Q: What does r2SCAN give for Li₃AuO₂ (P4₂/mnm)?
A: The conduction-band effective mass is 1.30 mₑ.

Q: What does r2SCAN give for AgTe2F11 (Ima2)?
A: The enthalpy of formation is -2.0 eV atom⁻¹.

Task: estimate the HSE06 result for BaMn₂Pb₂ (I4/mmm) (at the lattice parameters of BaMn₂Sn₂).
Answer: theoretical energy gap 0.0 eV

Task: estimate the r2SCAN result for BaAu₂Zn₅ (Immm).
Answer: density of states at the Fermi level 0.42 per eV per atom

Q: What does r2SCAN shifted to the HSE06 gap give for Ca10(PO4)6Te (P-3)?
A: The real part of the refractive index at 589 nm with the electric field perpendicular to c is 1.77 and the refractive index along the c axis at 589 nm is 1.79.

Q: What does dielectric-dependent PBE0 give for a film of P₂O₅ on InGaAs₂ (remark: a learned potential made the glass; this method failed its lab check)?
A: The theoretical forbidden gap width of the dielectric is 8.908 eV.

Q: What does r2SCAN give for Ti₂Pd₂Au (Cmcm)?
A: The mean Ti Bader volume is 9.9 Å^3, the mean Pd Bader volume is 18.2 Å^3 and the mean Au Bader volume is 23.2 Å^3.

Q: What does r2SCAN give for pyrochlore Tm₂Ru₂O₇?
A: The average Tm Bader charge is 2.24 e, the average Ru Bader charge is 1.90 e and the average O Bader charge is -1.18 e.

Task: estimate the r2SCAN result for Tl₂H₂I₃Br (Fmm2).
Answer: theoretical energy gap 2.3 eV

As measured, KRuO4 (I41/a) has a volume of 17.03 Å³/atom (diffraction).
Task: estimate the PBEsol result for KRuO4 (I41/a).
Answer: atomic volume 17 Å3/atom

Q: What does MACE-MPA-0 (machine-learned potential) give for Sc₂GaP (Cmcm) (+0.5% (001) biaxial strain) (remark: without LO-TO splitting)?
A: The highest Γ-point phonon frequency is 350 cm-1.

Q: What does HSE06 on a learned potential's paths give for Mg migration by the interstitial mechanism in ilmenite-type MgGeO3 (R-3) (charge: 2, path: the easiest)?
A: The migration energy is 2.31 eV.

Q: What does r2SCAN+rVV10 give for ordered CdSnSb₁.₅As₀.₅ (C2) (evaluated at temperature T = 300 K)?
A: The lattice thermal conductivity along the a axis is 4.4 W/m-K, the lattice contribution to the b-axis thermal conductivity is 4.5 W/m-K and the κ_L along c is 4.3 W/m-K.

Task: estimate the SevenNet-0 (machine-learned potential) result for Ag₅SF₄ (I4/m) (remark: without LO-TO splitting).
Answer: highest Γ-point phonon frequency 245 cm-1

Task: estimate the HSE06 result for Pt₄MgGa₅ (Cm).
Answer: theoretical energy gap 0.0 eV

Task: estimate the optB86b-vdW result for Rh₅Cd (P4/mmm) (ε_[110] = +2.4%, uniaxial).
Answer: density of states within about 0.2 eV of the Fermi energy 1.373 states/eV per atom

Q: What does r2SCAN+rVV10 give for C₈H₁₂CuN₁₈O₆ (P1̄)?
A: The E above hull is 432 meV atom⁻¹, the atomization energy per atom is 4.42 eV atom⁻¹ and the density is 2.02 g cm⁻³.

Task: estimate the r2SCAN+rVV10 result for PtSi₂P₄ (P3̄).
Answer: net magnetization 0.0 Bohr magnetons per atom

Task: estimate the r2SCAN + SOC result for n-type conduction in fergusonite yttrium tantalate (C2/c).
Answer: thermopower S with 1e+18 carriers/cm³ at 300 K -648 μV/K, thermopower S with 1e+19 carriers/cm³ at 300 K -450 μV/K, thermopower S with 1e+20 carriers/cm³ at 300 K -256 μV/K and thermopower S with 1e+21 carriers/cm³ at 300 K -92 μV/K

Q: What does r2SCAN give for L10 PtZn (P4/mmm)?
A: The ρ (I ∥ a) at 300 K is 3.7 uOhm cm and the resistivity ρ_c at T = 300 K is 2.5 uOhm cm.

Q: What does r2SCAN give for ZrNbAu (P4/nmm)?
A: The reflectance at 450 nm is 53 %, the reflectance at 550 nm is 52 %, the reflectance at 633 nm is 51 % and the reflectance at 650 nm is 52 %.

Q: What does r2SCAN+rVV10 give for K₂CaEuSb₂ (P4̄m2)?
A: The Eu-site μ_spin magnitude (incl. SOC) is 6.88 μ_B.

Task: estimate the r2SCAN+rVV10 result for K₂HgSnSe₄ (I4̄2m).
Answer: average K Bader charge 0.81 e, average Hg Bader charge 0.41 e, average Sn Bader charge 1.27 e and average Se Bader charge -0.82 e

Task: estimate the r2SCAN result for Pd₅Pt₄Al₄ (I4/m).
Answer: density of states at the Fermi level 0.35 per eV per atom